Computed values

At the r2SCAN level, tetragonal Rh$_6$RuMg [P4/mmm, #123] shows a formation energy of -0.12 eV/atom. At the r2SCAN with HSE06 band edges level, a Mg$_{\mathrm{Al}}$ center in triclinic VAlO$_4$ [P$\bar{1}$, #2] (site 2i at 0.46 0.38 0.71) (remark: further charges may be stable) shows a zero phonon line (electron capture at charge 0) of 3.55 eV, a relaxation energy (electron capture at charge 0) of 0.83 eV, a mean phonon energy (electron capture at charge 0) of 79 meV, a lower bound on the Huang Rhys factor (electron capture at charge 0) of 10.5, a classical barrier to nonradiative capture (electron capture at charge 0) of 2.24 eV and an emission peak if radiative (electron capture at charge 0) of 2.73 eV. According to r2SCAN+rVV10, ZnMnTe2 [P-4m2] (at 300 K) has a frequency below which heat is carried (50%) of 30 cm-1 and a frequency below which heat is carried (90%) of 66 cm-1. According to LDA, AlSb [Pa-3] has a volume of 25.7 Å³/atom. Measurements on AlSb (F-43m) find a volume of 28.86 Å³/atom (diffraction). At the r2SCAN+rVV10 level, orthorhombic UTlSeS$_2$ [Pmmn, #59] shows an energy above hull of 54 meV/atom, a cohesive energy of 4.61 eV/atom, a density of 7.42 g/cm³ and a formation energy with spin-orbit coupling of -1.162 eV/atom. According to r2SCAN, Ca2B2O5 [P21/c] has a formation energy of -3.07 eV/atom. As measured, it has a formation enthalpy of -2734.4 kJ/mol (298 K). According to r2SCAN, Rb2LiPO4 [Cmc21] has a nearest neighbours (P–O) of 1.54 Å, a nearest neighbours (Li–O) of 1.88 Å and a nearest neighbours (Rb–O) of 2.85 Å. According to r2SCAN+rVV10, rhombohedral MgAg$_3$Rb$_3$Cl$_8$ [R$\bar{3}$m, #166] has a calculated least direct gap of 3.35 eV. According to r2SCAN+U, cubic MoHg$_3$O$_6$ [Ia$\bar{3}$, #206] has a volume of 15.7 Å³/atom. At the r2SCAN level, tetragonal Ga$_4$PdRh$_3$Ca$_2$ [P$\bar{4}$m2, #115] shows a unscreened plasma energy of free electrons of 4.10 eV, a least unscreened plasma energy over polarisations of 3.30 eV, a lowest plasmon of 13.28 eV, a plasmonic quality −ε1/ε2 at 633 nm of 0.60, a sunlight absorbed by an opaque piece of 34 % and a daylight through a 10 nm film of 30 %. According to r2SCAN+U, orthorhombic CoLiCs$_2$O$_4$ [Fddd, #70] has a mean Bader charge (Cs) of 0.88 e, a mean Bader charge (Li) of 0.88 e, a mean Bader charge (Co) of 1.66 e and a mean Bader charge (O) of -1.07 e. According to r2SCAN, monoclinic AlMg$_3$Ca$_6$ [P2$_1$/m, #11] has a shear modulus of 11.8 GPa, a Young's modulus of 30.4 GPa, a Poisson ratio of 0.29, a density of 1.76 g/cm³, a hydrostatic bulk modulus of 23.9 GPa and a universal anisotropy index of 2.2.